{"compound": "NbSc2N3", "space_group": "#62", "method": "r2SCAN", "field gradient Vzz (Nb) [×10²¹ V/m²]": -2.20, "field gradient's asymmetry (Nb)": 0.81, "quadrupole coupling size (Nb) [MHz]": 17.0, "highest NQR line (Nb) [MHz]": 2.68}
{"compound": "HfSb", "space_group": "#198", "method": "r2SCAN", "mean Bader basin volume (Hf) [Å³]": 16.5, "mean Bader basin volume (Sb) [Å³]": 27.7}
{"compound": "wurtzite MgS", "space_group": "P63mc", "method": "PBEsol", "bulk modulus [GPa]": 58, "observed": "MgS (Fm-3m): bulk modulus = 78.9 GPa (powder, high-pressure equation of state)"}
{"compound": "NaCl (100) (Fm-3m) on a ScPO4 (110) (I4_1/amd) substrate", "method": "r²SCAN+rVV10", "work of separation [J/m²]": 0.293, "shortest distance across [Å]": 2.25, "interface dipole [eV]": -0.535}
{"compound": "Sn7Ir2Ca", "space_group": "#139", "method": "HSE06", "calculated band gap [eV]": 0.00}
{"compound": "Ce15B8N25", "space_group": "#167", "method": "HSEsol", "calculated least direct gap [eV]": 0.42}
{"compound": "CuBa2F6", "space_group": "#64", "method": "HSE06", "electronic permittivity": 2.46, "refractive index": 1.57, "birefringence": 0.016, "reflectance below the gap": 0.049, "electronic polarisability [Å³ per formula unit]": 10.7}
{"compound": "FeCrCaC2", "space_group": "#119", "method": "r2SCAN", "mean Bader basin volume (Ca) [Å³]": 13.4, "mean Bader basin volume (Cr) [Å³]": 9.5, "mean Bader basin volume (Fe) [Å³]": 10.4, "mean Bader basin volume (C) [Å³]": 14.6}
{"compound": "Ba2N6BrCl", "space_group": "#6", "method": "PBEsol", "formation energy [eV/atom]": -0.99}
{"compound": "Bi2ZnPd9", "space_group": "#123", "method": "r2SCAN", "remark": "metallic, and in good metals electrons carry most of the heat", "bulk over shear modulus": 3.27, "longitudinal sound speed [km/s]": 4.17, "transverse sound speed [km/s]": 1.94, "mean sound speed [km/s]": 2.19, "Debye temperature [K]": 257, "minimum lattice thermal conductivity [W/(m K)]": 0.70}
{"compound": "Al5As3Sb2", "space_group": "#160", "system": "neutral Al antisite on the Sb site (Al_Sb) (site 2 of 2), 40-atom host supercell", "method": "HSE06", "calculated gap between filled and empty levels [eV]": 0.000}
{"compound": "CaHfPt2Al", "space_group": "I-4m2", "method": "PBEsol", "resistivity times mean free path, ρλ (along c) [10⁻¹⁶ Ω m²]": 17.47}
{"compound": "Sc4Cu3Ag3", "space_group": "Amm2", "method": "HSE06", "calculated band gap [eV]": 0.00}
{"compound": "(1 0 1)-oriented Fe5ZrP3 surface", "space_group": "#62", "system": "outermost layer P, subsurface Fe and ZrP", "method": "r2SCAN", "work function [eV]": 4.12}
{"compound": "Zr4HfN5", "space_group": "#166", "method": "PBEsol", "volume [Å³/atom]": 11.7}
{"compound": "Pt3Fe2", "space_group": "#43", "system": "neutral Fe antisite on the Pt site (Fe_Pt) (site 1 of 2), 30-atom host supercell", "method": "r2SCAN", "mean outward shift of the defect site's first shell of neighbours [Å]": -0.040, "largest shift of a host atom [Å]": 0.063}
{"compound": "CaC2-III", "space_group": "#12", "method": "r2SCAN", "energy above hull [meV/atom]": 90, "cohesive energy [eV/atom]": 5.91, "density [g/cm³]": 2.20, "observed": "density = 2.17 g/cm³ (III, X-ray density)"}
{"compound": "Cu2Nb", "space_group": "#139", "method": "r2SCAN", "density [g/cm³]": 8.897, "mean distance to the nearest neighbour [Å]": 2.567, "lattice constant a [Å]": 2.719, "lattice constant c [Å]": 11.11, "mean distance from the Nb site to its 12 nearest neighbours [Å]": 2.749}
{"compound": "half-Heusler ZnLiAs", "system": "uniaxially strained by -2% along [110]", "method": "SevenNet-l3i5 (machine-learned potential)", "volume [Å³/atom]": 17.6}
{"compound": "CaAlNO", "space_group": "Pmc21", "method": "r²SCAN+D3(BJ)-ATM", "remark": "without LO-TO splitting", "highest zone-center phonon [cm-1]": 745}
{"compound": "Sr4N2ICl", "space_group": "#166", "method": "r²SCAN+rVV10", "formation energy [eV/atom]": -1.55}
{"compound": "TlCu2SbS4", "space_group": "Ama2", "system": "element: Tl", "method": "r²SCAN, harmonic", "root-mean-square displacement of Tl along one axis at 298 K by r2SCAN [Å]": 0.172}
{"compound": "CsHIBr", "space_group": "#6", "method": "r²SCAN+rVV10 shifted to the HSE06 gap", "refractive index at long wavelengths": 1.73, "electronic permittivity": 2.99, "refractive index at 589 nm": 1.77, "birefringence at long wavelengths": 0.324, "birefringence at 589 nm": 0.372, "Abbe number": 23}
{"compound": "MgV2O5B", "space_group": "#55", "method": "r²SCAN+U", "bulk modulus [GPa]": 177}